First-principles data

FeTi3Te6 (R-3) | r2SCAN | N_3d(EF) of Fe in states/(eV·Fe atom): 0.74 | N_3d(EF) of Ti in states/(eV·Ti atom): 0.71 | N_5s(EF) of Te in states/(eV·Te atom): 0.011 | N_5p(EF) of Te in states/(eV·Te atom): 0.092
Hf2N2S (Immm) | r2SCAN | E above hull: 44 meV atom⁻¹ | energy of cohesion: 7.00 eV per atom | mass density: 8.36 g/cm3 | ΔEf with SOC: -1.948 eV per atom
bcc molybdenum | optB88-vdW | V/N: 15.8 A^3/atom; vs observed: volume = 15.57 Å³/atom (diffraction)
C₁₀H₁₆N₆NiO₆ (P2₁/c) | r2SCAN+rVV10 | V/N: 9.4 A^3/atom
Ni2AuPb (Fm-3m) | r2SCAN (remark: without LO-TO splitting) | highest Γ-point phonon frequency: 170 cm-1
americium(II) bromide (AmBr₂) (Pnma) | r2SCAN+rVV10 shifted to the HSE06 gap | theoretical absorption threshold measured from the band-gap energy: 0.23 eV | E_onset (direct absorption, α = 10/μm): 2.60 eV | α_direct at λ = 589 nm: 0.00 per μm | ideal PCE at 0.5 μm absorber thickness (direct transitions only): 12.0 %
(0 1 0)-oriented ZrSb surface (Cmcm), 15.6 Å film | HSE06 | theoretical band gap: 0.00 eV
Y6Ag2Ge (P-62m) | r2SCAN | ρλ figure of merit along the worst transport axis: 56.8 ×10⁻¹⁶ Ω m² | transport spin polarization: 11 %